First-principles data

- hcp Cd (P63/mmc), (10-11) surface, 7.1 Å film: DFT-PBE (remark: doubtful: the cells may differ in a second way, such as a distortion that only some of them made, so their differences needn't come from the stated change) WF 3.9 eV; vs experimental value: Cd (P63/mmc): work function 4.099 eV (298 K, photoelectric)
- SnGe (Imm2), (010) surface, 21.5 Å film, hydrogen-capped: DFT (LDA) WF 4.0 eV
- 1T-TaS2, two-dimensional structure, 2 layers: r2SCAN+D3(BJ) WF 5.1 eV; vs experimental value: TaS2 (P-3m1): work function 5.2 eV
- orthorhombic Pd2GeSi (0 1 0) surface (Pmc2_1, orthorhombic), 18.8 Å film: DFT-PBE WF 4.3 eV
- monoclinic Ir3LaB2 (0 0 1) surface (C2/m, monoclinic): DFT (r2SCAN) WF 1.9 eV
- Pb, (001) thin film, about 7 Å thick: DFT-PBE WF 3.7 eV
- hexagonal Rh2Sr (10-10) surface (P6_3/mmc, hexagonal): DFT (r2SCAN) WF 2.5 eV
- rhombohedral TaTiCN (11-20) surface (R3m, rhombohedral), 6.1 Å film: DFT (r2SCAN) WF 3.8 eV
- tetragonal TlLa2 (1 1 2) surface (I4/mmm, tetragonal): DFT-PBE WF 3.2 eV
- ThCr2Si2-type Co2SrP2 (1 0 1) surface, 7.1 Å film: DFT-PBE WF 4.2 eV
- orthorhombic RhRu2 (0 0 1) surface (Cmcm, orthorhombic), 10.7 Å film: DFT (r2SCAN) WF 5.1 eV
- V2CO2, Fe substituting for V in a sheet, 1 in 8: DFT (r2SCAN) (remark: doubtful) WF 5.8 eV
- orthorhombic PdPtSi2 (0 1 0) surface (Pmc2_1, orthorhombic), 18.0 Å film: RPBE WF 4.4 eV
- Sn3S2Te4, two-dimensional structure: DFT-PBEsol (remark: doubtful) WF 5.2 eV
- SnGeSb4Se8 (Cm), sheet, 2 layers: DFT (LDA) (remark: doubtful) WF 5.7 eV
- tetragonal Ir3V (1 0 0) surface (I4/mmm, tetragonal), 5.7 Å film: DFT-PBEsol WF 5.1 eV
- hexagonal PtLi (11-20) surface (P-6m2, hexagonal), 8.3 Å film: DFT-PBE WF 3.8 eV
- trigonal Sn2GePb (11-20) surface (P3m1, trigonal), 9.2 Å film: DFT (LDA) WF 4.3 eV
- La5Sb3Br (P63/mcm), (11-22) surface: r2SCAN+rVV10 WF 2.9 eV
- cubic AcTe (1 1 0) surface (Pm-3m, cubic): r2SCAN+rVV10 WF 2.4 eV
- trigonal GaIn2Se4 (P3m1, trigonal), two-dimensional structure, 1 layer: PBE+D3(BJ) (remark: doubtful) WF 4.1 eV
- orthorhombic MoNbB (1 1 1) surface (Cmcm, orthorhombic): DFT (r2SCAN) WF 4.5 eV
- HfSi2, (001) thin film, about 9 Å thick: DFT (r2SCAN) WF 4.4 eV
- orthorhombic PtIrSi (2 0 1) surface (Pnma, orthorhombic): DFT (r2SCAN) WF 5.0 eV